Q: What does MACE-MPA-0 (machine-learned potential) give for MnPt5Zn4 in P4/mmm?
A: The V/N is 14.6 Å^3/atom.

Task: estimate the PET-OMat-S (machine-learned potential) result for TiTa2NiAl8 in Fmmm (Fmmm order with 100% unlike pairs).
Answer: V/N 15.6 Å^3/atom

Task: estimate the r2SCAN meta-GGA result for Zr2SiN4 in Fd-3m.
Answer: V/N 11.8 Å^3/atom

Q: What does r2SCAN+U give for Nb2VO4 in Cm?
A: The V/N is 11.5 Å^3/atom.

Q: What does MACE-MPA-0 (machine-learned potential) give for Lu2NiIrAl4 in Amm2?
A: The V/N is 17.6 Å^3/atom.

Q: What does r2SCAN+rVV10 give for Ba3O2Br in P21/m?
A: The V/N is 33.3 Å^3/atom.

Task: estimate the GFN1-xTB (tight binding) result for In3P2As in P-4m2 (P-4m2 chemical order, 22% hetero-pairs).
Answer: V/N 27.0 Å^3/atom

Task: estimate the r2SCAN meta-GGA result for Nb2Pd3Cu in P4/mmm.
Answer: V/N 15.2 Å^3/atom

Task: estimate the r2SCAN meta-GGA result for Ba2Sr3InAl5 in P-6m2.
Answer: V/N 31.0 Å^3/atom

Q: What does r2SCAN meta-GGA give for Na2InBiI6 in R3?
A: The V/N is 42.0 Å^3/atom.

Q: What does r2SCAN meta-GGA give for Cu2ZrTe2Se in C2/m?
A: The V/N is 24.2 Å^3/atom.

Q: What does DFT (PBEsol) give for In2Al4As5P in P3m1?
A: The V/N is 24.1 Å^3/atom.

Q: What does r2SCAN meta-GGA give for antifluorite dipotassium monoxide in Fm-3m?
A: The V/N is 21.5 Å^3/atom.
When it is measured, the volume is 22.22 Å³/atom (diffraction).

Q: What does r2SCAN meta-GGA give for C15 TiFe2?
A: The V/N is 13.3 Å^3/atom.
In the lab, TiFe2 (P63/mmc) shows a volume of 13.00 Å³/atom (diffraction).

Q: What does r2SCAN meta-GGA give for Co2Pt in Pnma?
A: The V/N is 12.5 Å^3/atom.

Q: What does HSE06 hybrid DFT give for Ga3AlPN3 in Pm?
A: The V/N is 13.1 Å^3/atom.

Task: estimate the vdW-DF-C09 result for HgO (mercury monoxide) in P3_221 (-0.75% isotropic strain within the (10-10) plane).
Answer: V/N 14.8 Å^3/atom
In the lab, unstrained HgO (Imm2) shows a volume of 16.13 Å³/atom (diffraction).

Task: estimate the r2SCAN meta-GGA result for Zr2MnRu5B2 in P4/mbm.
Answer: V/N 13.3 Å^3/atom

Task: estimate the r2SCAN meta-GGA result for NaEuVO4 in Cmcm.
Answer: V/N 14.8 Å^3/atom

Task: estimate the DFT (PBEsol) result for Cr7Ru in I4/mmm.
Answer: V/N 11.5 Å^3/atom

Q: What does r2SCAN+rVV10 give for a randomly mixed alloy of Mn0.5Pb0.5S in Fm-3m (remark: The cell didn't keep the structure that is given, since its atoms lie 0.36 Å (rms) from their sites, so its values are those of a distorted form)?
A: The V/N is 22.3 Å^3/atom.

Q: What does DFT (PBEsol) give for BeCdGe2Bi4 in I-4?
A: The V/N is 30.8 Å^3/atom.

Task: estimate the r2SCAN+rVV10 result for C6H4BrNO3 in P2_1/c.
Answer: V/N 11.6 Å^3/atom
In the lab, C6H4BrNO3 (P21/c) shows a volume of 12.58 Å³/atom (293 K, diffraction).

Task: estimate the HSE06 hybrid DFT result for Cd3Hg2ZnTe6 in P3m1.
Answer: V/N 34.3 Å^3/atom